Calculations on Bi4FeAl7O18 [P2] with r2SCAN+U yield a hole mass along the b-axis of 16 m_e. With r²SCAN, we obtain for ReGaGe [I4mm] a mean atomic volume of 14 Å3/atom. Calculations on SrO [P42/mnm] with HSE06 yield a ρ of 3.788 g/cm^3, an average nearest-neighbor distance of 2.408 Å, a lattice parameter c of 4.068 Å and a mean separation ⟨d⟩ between strontium and its 4 closest neighbors of 2.419 Å. As measured, SrO (rock salt, Fm-3m) has a density of 5.009 g/cm³ (298 K, X-ray density). Calculations on Rb₂PtBr₃Cl [Amm2] with r2SCAN+rVV10 shifted to the HSE06 gap yield a lowest photon energy with direct absorption coefficient α_dir ≥ 1 μm⁻¹ of 4.52 eV, a calculated blueshift of the absorption onset from the bandgap of 1.54 eV, a lowest photon energy with direct absorption coefficient α_dir ≥ 10 μm⁻¹ of 4.72 eV, a direct absorption coefficient at 589 nm of 0.00 per μm and a η_max of an ideal 0.5 μm thick solar cell (direct transitions only) of 0.2 %. With r²SCAN, we obtain for Li₂Dy₂ZrS₆ [C2/m] a minimum Zr–S interatomic distance of 2.56 Å, a minimum Li–S interatomic distance of 2.63 Å and a minimum Dy–S interatomic distance of 2.70 Å. Calculations on Sr₂Pt(OH)₈ [P2₁/c] with r²SCAN yield a V_zz(Sr) of -6.33 ×10²¹ V/m², a quadrupole asymmetry parameter for strontium of 0.63, an unsigned quadrupole coupling constant (QCC) of Sr of 46.7 MHz and a highest ν_NQR(Sr) of 7.53 MHz. Calculations on ReTcS₄ [P1̄] with r2SCAN+rVV10 yield a m_e* (18° from [11̄1]) of 0.64 m_e, an effective electron mass at 25° to the a* axis of 1.1 m_e and a m_e* (20° from [111]) of 5.7 m_e. With r²SCAN, we obtain for Y₅Co₂Zn [I4/mcm] (remark: With all its spins parallel, the crystal lies 55 meV per spin above this order in r2SCAN, which is far more than in the model. So its spins don't follow the model, and none of these values can be relied on) a Weiss temperature θ_W of 318 K. Calculations on tetragonal Sr₈Fe₈O₂₃ with r2SCAN+U (remark: the magnetic order is undecided) yield a total magnetic moment per atom of 0.7 μ_B/atom. Calculations on amorphous SiO₂/largely crystalline HfO₂ with a layer of B-V oxide containing 50% B and 50% V with r²SCAN (remark: a learned potential made the glass) yield a threshold voltage shift of -0.164 V, a thickness added by the inserted layer of 2.931 Å and a relative energy per cation (crystalline oxide = 0) of -0.041 eV. With r²SCAN, we obtain for CaMgAu₅ [I4̄m2] an average Bader volume per Ca atom of 13.4 Å3, an average Bader volume per Mg atom of 5.7 Å3 and an average Bader volume per Au atom of 23.4 Å3. With r²SCAN, we obtain for Mg2Au2Al3 [C2/m] an unscreened Drude plasma energy of 6.10 eV, a lowest bare plasma energy over all polarisations of 5.22 eV, a position of the lowest plasmon resonance of 15.30 eV, a negative of the ratio of the real to the imaginary part of the permittivity at 633 nm of 0.40, a percentage of solar radiation absorbed by an opaque slab of 32 % and a visible light transmittance of a 10 nm film of 19 %. Calculations on MgMnTeO₆ [P4₂nm] with HSE06 yield a highest magnetic moment on any atom of 2.62 μB, a magnetisation μ_0M of 0.38 T and an energy of the lowest non-ferromagnetic order relative to the ferromagnetic state of 2 meV per magnetic atom. Calculations on the (101) surface of Hf2Au [I4/mmm] (ending in half a plane of Au over Hf) with r²SCAN yield a WF of 3.9 eV. With r2SCAN+U, we obtain for TlIn₂PuI₆ [R3] a total magnetic moment per atom of 0.5 μ_B/atom. Calculations on ordered AgSn₀.₅Ge₀.₅Br₃ [R3] (under uniaxial strain of -1.5% in the [0001] direction) with PBEsol+D3(BJ) yield a calculated minimum direct band gap of 2.501 eV. Calculations on La₃Lu₃MoSb₂ [P6̄2m] with r²SCAN yield a formation enthalpy of -0.7 eV per atom. With r2SCAN+rVV10, we obtain for LiI(110) [Fm3̄m]/ZnTe(110) [F4̄3m], coincidence cell 2 a work of separation per unit area of 0.534 J/m^2, a shortest nearest-neighbour distance across the interface of 2.78 Å and an interfacial dipole of -0.414 eV. Calculations on Rb₂MnSnS₄ [I4̄2m] with PBEsol yield a mean atomic volume of 26 Å3/atom. With r²SCAN, we obtain for Sr₇Sn₃O₂ [Cmmm] a ρ of 4.88 g/cm^3. With r²SCAN, we obtain for MoCd₈Zn₇Si₁₆P₃₂ [I4̄] a highest magnetic moment on any atom of 2.02 μB and a magnetisation μ_0M of 0.04 T. Calculations on TlZnVF₆ [Imma] with r2SCAN+U shifted to the HSE06 gap yield a RI at 589 nm (along a) of 1.61, an index of refraction along b at a wavelength of 589 nm of 1.59 and a refractive index for 589 nm light polarised parallel to the c-axis of 1.61. With r²SCAN, we obtain for La3Mg7Al4 [C2/m] a resistivity × MFP, worst axis of 51.0 ×10⁻¹⁶ Ω m². With r²SCAN, we obtain for BaRuIrAs₂ [I4̄m2] an a of 4.118 Å, a lattice parameter c of 12.72 Å, a ρ of 8.932 g/cm^3, an average nearest-neighbor distance of 2.641 Å and a min. internuclear distance of 2.434 Å. With r²SCAN, we obtain for the 121Sb Mössbauer spectrum of Cu2MnSbO4 [P-3m1] a Sb isomer shift relative to InSb of -11.60 mm/s, a Sb Mössbauer quadrupole coupling constant e²qQ of -2.10 mm/s, a V_zz(Sb) of 4.80 ×10²¹ V/m² and a quadrupole asymmetry parameter for antimony of 0.00. Calculations on Pd₄AgZn₃ [Pmmm] with r²SCAN yield a formation enthalpy of -0.5 eV per atom. Calculations on YAgZn [C2/m] with r²SCAN yield a real relative permittivity (n² − k²) at 633 nm of -9.4 and an ε_2 at 633 nm of 11. Calculations on BaTi4N4 [Cmmm] with r²SCAN (remark: the magnetic order is undecided) yield a total magnetic moment per atom of 0.0 μ_B/atom. Calculations on NaSrAuSe₂ [P2/c] with r2SCAN+rVV10 yield an unsigned quadrupole coupling constant (QCC) of Sr of 20.1 MHz, a highest ν_NQR(Sr) of 3.34 MHz, a V_zz(Se) of 22.8 ×10²¹ V/m² and a quadrupole asymmetry parameter for selenium of 0.07. With HSE06, we obtain for hexagonal molybdenum phosphide (+2.4% [11̄00] uniaxial strain, lateral dimensions fixed) a calculated E_gap of 0.0 eV. In experiments on unstrained MoP (P-6m2), the band gap is 0 eV (a metal, no gap). With HSE06, we obtain for the Mg(Sc)–F(O) center in cubic scandia [Ia3̄] a binding energy of the complex (E_F at midgap, positive if bound) of 0.52 eV and a binding energy of the complex (neutral pair from neutral constituents, positive if bound) of 5.10 eV. Calculations on Ca3Si2O7 [Ima2] with r²SCAN yield an energy above the hull (EAH) of 1 meV per atom, a cohesive energy per atom of 6.26 eV per atom and a ρ of 3.00 g/cm^3. Experimentally, it has a density of 3.002 g/cm³ (kilchoanite, from X-ray cell).